Computed values

With DFT-r2SCAN, we obtain for CuAl3As2Se2 (P-4m2) a mean static relative permittivity εs of 9.6, a mean polar phonon frequency of 43 meV and a mean phonon energy of 26 meV. With DFT-r2SCAN, we obtain for CaTa4O11 (P6322) a mean static relative permittivity εs of 34.0, a mean polar phonon frequency of 80 meV and a mean phonon energy of 47 meV. Experiment gives it a static permittivity of 52.3 (along c, LCR meter).